Simulation summary

compound	symmetry	system	method	remark	result	experimental value
Hf4CN3	P-3m1, trigonal	-	HSE06	-	electronic density of states near the Fermi level (within about 0.2 eV) 0.191 states/eV per atom	-
B2O3-Al2O3-Y2O3 glass (26 mol% Al2O3 and 19 mol% Y2O3, balance B2O3)	-	-	r2SCAN with HSE06's shift	a learned potential made the glass	computed band gap energy by the Tauc method 6.859 eV; refractive index n at λ = 633 nm 1.665	-
Fr3PuO4(OH)2·3H2O	C2/c, monoclinic	-	r2SCAN+U	-	Pu magnetic moment 0.97 μ_B	-
Na2TlGdCl6	R-3, rhombohedral	-	r2SCAN+U, at the ground state's structure	-	Ce(III) 5d level depth below E_C (est.) 0.86 eV	-
P63mc AlN(11-20) on P-3m1 SrMg2N2(10-11), fit 3	-	-	r2SCAN+rVV10	-	work of separation 1.67 J/m2; closest atomic contact across the interface 1.84 Å; interface dipole 1.93 eV	-
ZrCoGa(10-11) slab	P-62m, hexagonal	-	r2SCAN	-	surface energy γ 2.0 J/m2	-
Mg2CuGaSe4	I-42m, tetragonal	-	PBEsol	without LO-TO splitting	highest Γ-point phonon frequency 302 cm-1	-
La2Ir4GaSn3	P-4m2, tetragonal	-	r2SCAN	-	imaginary part of the dielectric constant due to interband transitions at 0.5 eV 36; imaginary part of the dielectric constant due to interband transitions at 0.75 eV 40; imaginary part of the dielectric constant due to interband transitions at 1 eV 30; imaginary part of the dielectric constant due to interband transitions at 1.25 eV 28; imaginary part of the dielectric constant due to interband transitions at 1.5 eV 23; imaginary part of the dielectric constant due to interband transitions at 2 eV 17	-
O'3-NaNiO2	C2/m, monoclinic	+1.5% biaxial strain in the (001) plane	PBEsol	-	electronic density of states near the Fermi level (within about 0.2 eV) 0.242 states/eV per atom; mean magnitude of the group velocity on the Fermi surface 1.347 10⁵ m/s; spin polarization ratio near the Fermi energy 83.43 %; largest single-site spin moment (m_max) 0.701 μ_B; elastic strain energy 3.598 meV/atom; average in-plane stress (σ_xx + σ_yy)/2 (tensile > 0) 4.134 GPa	unstrained NaNiO2 (monoclinic Jahn-Teller distorted layered structure, C2/m): ordered moment 1 μB (powder, for Ni, neutron diffraction)
Sr3CoO5	I4/mcm, tetragonal	-	r2SCAN+U	has imaginary modes	largest imaginary phonon frequency -108 cm-1; frequency of the highest phonon mode 756 cm-1; highest Γ-point LO phonon wavenumber 734 cm-1	-
F-43m GaAs(110) on P-4m2 InGaP2(100) [zincblende (110)]	-	-	r2SCAN+rVV10	-	work of separation 1.82 J/m2; minimum atom–atom separation across the interface 2.35 Å; interface dipole -0.18 eV	-
ScZr2N3	Immm	-	r2SCAN	-	elastic shear modulus 173 GPa; Young's modulus 420 GPa; Poisson's ratio ν 0.22; crystal density 6.31 g/cm3; modulus of hydrostatic compression 248 GPa; universal anisotropy index A^U 0.07	-
Fe2Ni8Si	C2/m, monoclinic	-	r2SCAN	-	computed band-gap energy 0.0 eV	-
BaIrSbO6	P312, trigonal	-	r2SCAN	without LO-TO splitting	highest Γ-point phonon frequency 677 cm-1	-
MgTiGa2	P4/mmm, tetragonal	-	rev-vdW-DF2	-	electronic density of states near the Fermi level (within about 0.4 eV) 0.432 states/eV per atom	-
AcHgBi2	P4/mmm, tetragonal	-	r2SCAN+rVV10	-	elastic shear modulus 25 GPa; Young's modulus 64 GPa	-
CuInTeS	Cc, monoclinic	-	r2SCAN+rVV10	-	elastic constant C11 98.7 GPa; elastic constant C12 35.2 GPa; elastic constant C13 54.1 GPa; elastic constant C22 98.4 GPa; elastic constant C23 53.5 GPa; elastic constant C33 82.8 GPa	-
FeCo4Pt8	C2/m	at 8 GPa	HSE06	-	electronic density of states near the Fermi level (within about 0.4 eV) 0.397 states/eV per atom; spin polarization ratio near the Fermi energy -30.05 %; largest single-site spin moment (m_max) 3.653 μ_B	-
C3H6S	P2_1/c, monoclinic	-	rVV10	-	cell length a 9.727 Å; unit-cell edge length c 9.974 Å; crystal density 1.250 g/cm3; average distance from each atom to its closest neighbor 1.155 Å; angle β between the conventional lattice vectors a and c 102.6 deg; d_min(C–first shell) 1.098 Å	-
La2Ni4InGa3	P-4m2, tetragonal	-	r2SCAN	-	electronic density of states near the Fermi level (within about 0.4 eV) 0.726 states/eV per atom	-
Sc3Pd4P4	Immm, orthorhombic	-	r2SCAN	-	V/N 16 Å3/atom	-
double perovskite Ba2MgWO6	-	F incorporated on the O sublattice	r2SCAN with HSE06 band edges	further charges may be stable	photoluminescence linewidth at 300 K for recombination of a valence-band hole with the defect in charge state 0 0.69 eV	-
NaTlCO3	C2/m, monoclinic	-	r2SCAN	-	electron DOS mass m_de 0.65 m_e; N_c at 300 K 1.3e+19 cm⁻³; spacing of the two lowest CBs 1.34 eV; m_h* 1.2 m_e; hole density-of-states effective mass 4.9 m_e; VB effective density of states at 300 K 2.7e+20 cm⁻³	-
Rb2CN2	Immm, orthorhombic	-	r2SCAN+rVV10	-	elastic shear modulus 5 GPa; Young's modulus 14 GPa	-